Tables give the ionization energy of La as 5.58 eV.

Tables give the ionization energy of Ce as 5.54 eV.

Tables give the ionization energy of Pr as 5.47 eV.

Tables give the ionization energy of Nd as 5.53 eV.

For Pm, the ionization energy is 5.58 eV.

The ionization energy of Sm is 5.64 eV.

The element Eu has an ionization energy of 5.67 eV.

The ionization energy of Gd is 6.15 eV.

The measured ionization energy of Tb is 5.86 eV.

The ionization energy of Dy is 5.94 eV.